Computed values

We ran HSE06 hybrid DFT on the MoRb2O2S2(0 0 1) surface in C2/c (thickness t = 8.4 Å) and found that its calculated bandgap energy is 3.5 eV.
Experiment gives Pr2O3 (P-3m1) a band gap of 3.9 eV (single crystal, optical absorption edge). We ran HSEsol on A-type Pr2O3 (remark: 4f levels left out) and found that its calculated bandgap energy is 5.1 eV.